DFT results

PET-OMAD-S (machine-learned potential) predicts that hexagonal titanium aluminide (TiAl) (P63/mmc) has an entropy at 298.15 K of 54.10 J/(mol K). In experiments on TiAl (P4/mmm), the standard entropy is 12.5 cal/(mol K) (298 K).
DFT (r2SCAN) predicts that tetragonal Ni5PtSn2 (I4/mmm) has a hull distance of 41 meV per atom, a cohesive energy Ec of 4.61 eV per atom, a density of states at the Fermi level of 0.43 per eV per atom, an unrenormalised electronic heat capacity coefficient of 8.08 mJ/(mol K²), a calculated density of 11.34 g/cm^3 and an E_form (SOC) of -0.172 eV per atom.
DFT (PBEsol) gives trigonal HfTi2Ir9 (P-3m1) an average linear thermal expansion coefficient at 300 K of 6.560 ×10⁻⁶ K⁻¹, a mode-averaged Grüneisen parameter at T = 300 K of 2.277, a heat capacity at constant pressure (300 K) of 294.1 J/(mol K) and an entropy at 298.15 K of 406.7 J/(mol K).
DFT (r2SCAN) predicts that hexagonal Ti3Cu4Si2 (P-62m) has a hull distance of 9 meV per atom, a cohesive energy Ec of 4.77 eV per atom, a density of states at the Fermi level of 0.45 per eV per atom, an unrenormalised electronic heat capacity coefficient of 9.54 mJ/(mol K²) and a calculated density of 6.20 g/cm^3.
DFT (r2SCAN) predicts that rhombohedral BaNiRh2 (R3m) has a cohesive energy Ec of 4.49 eV per atom, a density of states at the Fermi level of 0.93 per eV per atom, an unrenormalised electronic heat capacity coefficient of 8.72 mJ/(mol K²) and a calculated density of 7.49 g/cm^3.
DFT (r2SCAN) predicts that monoclinic Ca4Ni3C5 (C2/m) has a hull distance of 0.0 meV per atom, a cohesive energy Ec of 5.29 eV per atom, a density of states at the Fermi level of 0.20 per eV per atom, an unrenormalised electronic heat capacity coefficient of 5.8 mJ/(mol K²) and a calculated density of 3.54 g/cm^3.
r2SCAN, harmonic gives CaFe2O4-type strontium yttrium oxide (SrY2O4) (element: Sr) an upper-to-lower edge frequency ratio of the lowest phonon band gap (r2SCAN, 1 if no gap) of 1.08, a zero-point energy (r2SCAN) of 53.4 meV per atom, a vib. entropy (298 K, r2SCAN) of 158.2 J/(mol K), a mean vibration frequency of strontium atoms with the r²SCAN meta-GGA of 138 cm-1, a r²SCAN average force constant of strontium of 115 N/m and a 1D u_rms(Sr) at 0 K (r2SCAN) of 0.0398 Å.
r2SCAN, harmonic predicts that monoclinic Ag2CdSnSe2S2 (C2) has an upper-to-lower edge frequency ratio of the lowest phonon band gap (r2SCAN, 1 if no gap) of 1.08, a zero-point energy (r2SCAN) of 26.5 meV per atom and a vib. entropy (298 K, r2SCAN) of 336.8 J/(mol K).
DFT (r2SCAN) predicts that ZrNiRhCu (Pmmm) has a hull distance of 19 meV per atom, a cohesive energy Ec of 5.42 eV per atom, a density of states at the Fermi level of 0.22 per eV per atom, an unrenormalised electronic heat capacity coefficient of 2.12 mJ/(mol K²) and a calculated density of 9.37 g/cm^3.
DFT (r2SCAN) gives monoclinic HfO2 (P21/c) (at 2 GPa) a lowest optical-branch frequency at the BZ center (negative for an imaginary mode) of 123.4 cm-1, an average linear thermal expansion coefficient at 300 K of 5.336 ×10⁻⁶ K⁻¹, a mode-averaged Grüneisen parameter at T = 300 K of 1.113, a heat capacity at constant pressure (300 K) of 55.98 J/(mol K) and an entropy at 298.15 K of 53.52 J/(mol K). Measurements on HfO2 (P21/c) at ambient pressure find a heat capacity of 60.3 J/(mol K) (298.15 K, evaluated compilation). Measurements on HfO2 (monoclinic, P21/c) at ambient pressure find a linear thermal expansion coefficient of 6.5 10⁻⁶/K (273 to 673 K) and a standard entropy of 59 J/(mol K).
DFT (r2SCAN) gives orthorhombic Ta2P5 (Pnma) a hull distance of 45 meV per atom, a cohesive energy Ec of 5.29 eV per atom, a density of states at the Fermi level of 0.43 per eV per atom, an unrenormalised electronic heat capacity coefficient of 7.14 mJ/(mol K²), a calculated density of 7.70 g/cm^3 and an E_form (SOC) of -0.597 eV per atom.
PBEsol+DMFT gives rock-salt titanium carbide (TiC) (+1.5% uniaxial deformation along [001]) a Sommerfeld coefficient γ of 0.678 mJ/(mol K²). Experiment gives unstrained TiC (B1 (NaCl type), Fm-3m) a Sommerfeld coefficient of 0.51 mJ/(mol K²).
DFT (r2SCAN) predicts that monoclinic CoPd2Se4 (C2/m) has a hull distance of 95 meV per atom, a cohesive energy Ec of 3.56 eV per atom, a density of states at the Fermi level of 0.43 per eV per atom, an unrenormalised electronic heat capacity coefficient of 7.07 mJ/(mol K²) and a calculated density of 7.61 g/cm^3.
DFT (r2SCAN) predicts that monoclinic Fe2Pt8Ga (C2/m) has a hull distance of 70 meV per atom, a cohesive energy Ec of 5.54 eV per atom, a density of states at the Fermi level of 0.65 per eV per atom, an unrenormalised electronic heat capacity coefficient of 16.7 mJ/(mol K²), a calculated density of 17.78 g/cm^3 and an E_form (SOC) of -0.282 eV per atom.
DFT (r2SCAN) gives BaCaLa2Rh (P4/mmm) a hull distance of 61 meV per atom, a cohesive energy Ec of 3.79 eV per atom, a density of states at the Fermi level of 0.87 per eV per atom, an unrenormalised electronic heat capacity coefficient of 10.30 mJ/(mol K²) and a calculated density of 4.80 g/cm^3.
PBEsol+DMFT predicts that W2HfVS8 (Pmm2) (1 + 1 superlattice) has a Sommerfeld coefficient γ of 14.50 mJ/(mol K²).
PBEsol+DMFT gives tetragonal LiZrCoSi (P42/mmc) a Sommerfeld coefficient γ of 7.708 mJ/(mol K²).
PBEsol+DMFT gives MoCoPt2 (P4/mmm) a Sommerfeld coefficient γ of 23.684 mJ/(mol K²).
DFT (r2SCAN) predicts that rhombohedral Zr3Ta2C5 (R-3m) has an isochoric heat capacity CV at T = 50 K of 26 J/(mol K), an isochoric heat capacity CV at T = 100 K of 75 J/(mol K), an isochoric heat capacity CV at T = 200 K of 144 J/(mol K), an isochoric heat capacity CV at T = 298 K of 186 J/(mol K), an isochoric heat capacity CV at T = 600 K of 230 J/(mol K) and an isochoric heat capacity CV at T = 1000 K of 242 J/(mol K).
r2SCAN+rVV10 predicts that BaMnSe3 (P21/m) has a hull distance of 81 meV per atom, a cohesive energy Ec of 4.06 eV per atom, a density of states at the Fermi level of 0.30 per eV per atom, an unrenormalised electronic heat capacity coefficient of 3.50 mJ/(mol K²) and a calculated density of 5.53 g/cm^3.
DFT (r2SCAN) predicts that Hf8C5 (R-3m) has a hull distance of 26 meV per atom, a cohesive energy Ec of 7.71 eV per atom, a density of states at the Fermi level of 0.30 per eV per atom, an unrenormalised electronic heat capacity coefficient of 9.2 mJ/(mol K²), a calculated density of 12.48 g/cm^3 and an E_form (SOC) of -0.870 eV per atom.
r2SCAN, harmonic, at constant volume predicts that orthorhombic BiSc6S4 (Cmcm) has a harmonic heat capacity at 298 K by r2SCAN of 249 J/(mol K).
DFT (r2SCAN) gives orthorhombic V6FePt (Amm2) a hull distance of 81 meV per atom, a cohesive energy Ec of 5.03 eV per atom, a density of states at the Fermi level of 0.72 per eV per atom, an unrenormalised electronic heat capacity coefficient of 13.68 mJ/(mol K²), a calculated density of 8.70 g/cm^3 and an E_form (SOC) of -0.233 eV per atom.
DFT (r2SCAN) gives tetragonal Ti2Ni2GaSb (I-42d) an isochoric heat capacity CV at T = 50 K of 23.4 J/(mol K), an isochoric heat capacity CV at T = 100 K of 76.8 J/(mol K), an isochoric heat capacity CV at T = 200 K of 123.6 J/(mol K), an isochoric heat capacity CV at T = 298 K of 136.8 J/(mol K), an isochoric heat capacity CV at T = 600 K of 146.4 J/(mol K) and an isochoric heat capacity CV at T = 1000 K of 148.2 J/(mol K).